Pt₃In₅ (No. 166), neutral Pt vacancy by DFT (r2SCAN) -> change of the net moment by a vacancy 0.00 μB
TiMoNiGa₅ (No. 25) by DFT (r2SCAN) -> volume 14.6 Å³/atom
WMo₅ (No. 65) by DFT (r2SCAN) -> states at the Fermi level 0.52 per eV per atom
V₀.₀₃₃B₀.₉₆₇N (No. 194), randomly mixed alloy by r²SCAN+rVV10 (remark: The cell didn't keep the structure that is given, since its atoms moved up to 1.1 Å from their sites, so its values are those of a distorted form) -> formation energy -1.34 eV/atom
CuB₆AsSe (No. 53) by DFT (r2SCAN) -> volume 12.1 Å³/atom
Ga6Se5S (P3m1), at 1.5 GPa by HSE06+D3(BJ) -> calculated band gap 1.59 eV
K3Co(CN)6 (P21/c) by DFT (r2SCAN) -> field gradient Vzz (Co) -0.66 ×10²¹ V/m², field gradient's asymmetry (Co) 0.70, quadrupole coupling size (Co) 6.69 MHz, highest NQR line (Co) 1.36 MHz
SrAg₄As₂ (No. 166) by DFT (r2SCAN) -> permittivity at 633 nm (ε1) 16, permittivity at 633 nm (ε2) 20
KMoF₄ (No. 2) by r²SCAN+U -> nearest neighbours (Mo–F) 2.02 Å, nearest neighbours (K–F) 2.55 Å
MoSi₂/InGaP₂(001) Schottky junction by r²SCAN with HSE06 band edges (remark: this method failed a lab check: a barrier's change between two contacts on one III–V crystal; this method failed a lab check: a barrier's change between two nitrides or other such compounds on Si or Ge) -> electron barrier 0.892 eV, hole barrier 0.841 eV
Rb₂Se₃ (No. 36), 300 K by r²SCAN+rVV10 -> lattice thermal conductivity (a) 0.78 W/(m K), lattice thermal conductivity (b) 0.69 W/(m K), lattice thermal conductivity (c) 0.63 W/(m K)
Ag2NiFeF7 (Imma) by r²SCAN+U -> electron mass (along a) 3.9 m_e, electron mass (along b) 28 m_e
Ba₂CuGe (No. 160) by r²SCAN+rVV10 -> field gradient's asymmetry (Cu) 0.00, field gradient's asymmetry (Ge) 0.00
Ba₃GeS₄ (No. 123) by DD-PBE0 -> calculated smallest direct gap 1.979 eV
YCoGa₂ (No. 65) by DFT (r2SCAN) -> calculated band gap 0.00 eV
Sr2HfTe4 (Pbam) by DFT (PBEsol) -> elastic Debye temperature 179.5 K
Cu2HgPbSSe3 (Cm) by PET-MAD-S 1.6 (machine-learned potential) -> bulk modulus 57 GPa
Co₂Fe₃V(PO₄)₆ (No. 1) by r²SCAN+U -> bulk over shear modulus 2.70, longitudinal sound speed 7.81 km/s, transverse sound speed 3.89 km/s, mean sound speed 4.36 km/s, Debye temperature 568 K, minimum lattice thermal conductivity 1.7 W/(m K)
Li₄CoSnO₆ (No. 5) by r²SCAN+U -> sizes of spin moments (with spin-orbit coupling, Co) 1.06 μB
Li₃UN₃ (No. 221) by r²SCAN, harmonic -> lowest optical phonon at Γ (negative if imaginary) by r2SCAN 209 cm⁻¹, highest phonon at Γ without the LO shift by r2SCAN 542 cm⁻¹, lowest phonon among the waves that double the cell (negative if imaginary) by r2SCAN 89 cm⁻¹, most imaginary phonon (negative, or 0 if there is none) by r2SCAN 0 cm⁻¹, top of the phonon spectrum by r2SCAN 824 cm⁻¹, mean phonon frequency by r2SCAN 348 cm⁻¹
Cu2CdSnSe3S (Cm), F on S's site by hybrid DFT (HSE06) -> transition level above valence band (+1/0) 0.74 eV, transition level below conduction band (+1/0) 0.00 eV
CaF2 (Fm-3m) by DFT (r2SCAN) -> volume 13.4 Å³/atom; vs experimental value: volume = 13.59 Å³/atom (diffraction)
AgMnRhCl₆ (No. 163) by r²SCAN+U -> mean electron effective mass 2.70 m_e
MoWB (Cmcm), on the lattice of NbWB by DFT (r2SCAN) -> mean distance to the nearest neighbour 2.258 Å, mean distance from the Mo site to its 6 nearest neighbours 2.390 Å